Simulation summary

Crystal; Space group; Case; measured; Method; Result
Pd3Sb2Se2; C2/m; -; -; r2SCAN; total DOS at the Fermi energy calculated with SOC 0.29 per eV per atom
VPd6Au5; Immm; -; -; r2SCAN; "shortest Pd–Au distance 2.74 angstrom; shortest V–Pd distance 2.75 angstrom"
ScNbO4; Cmmm; -; ScNbO4 (monoclinic wolframite-type, P2/c): band gap 4.8 eV (powder, UV-vis diffuse reflectance); DSH; theoretical energy band gap 4.32 eV
CeThTiN4; Cmcm; -; -; HSE06; "theoretical min. direct gap 1.10 eV; theoretical band gap including spin-orbit coupling 1.04 eV; theoretical Eg^dir (with SOC) 1.04 eV"
Tl2BaMnBr6; P21/c; -; -; r2SCAN+U+rVV10; average volume per atom 33.4 Å³/atom
AgZnAuSiTe4; I-4; temperature: 300; -; Boltzmann equation in PET-MAD, on a structure that the potential relaxed and DFT didn't; average phonon linewidth-to-frequency ratio at 300 K from the Boltzmann transport equation with a machine-learned interatomic potential 12.49 %
Sr4PbS5; I4/m; -; -; PBEsol; "c13 18.53 GPa; c33 128.1 GPa; c44 23.10 GPa; Poisson's ratio (Hill) 0.250; longitudinal wave speed cL in a polycrystal 4.671 km s⁻¹; transverse elastic wave velocity in the polycrystal 2.696 km s⁻¹"
AuGeTe3; C2/m; -; -; r2SCAN+rVV10; "volume-normalised absorption cross-section of a small spherical particle in water over 400–700 nm 15 μm²/μm³; volume-normalised absorption cross-section of a small spherical particle in water over 700–1350 nm 4.9 μm²/μm³"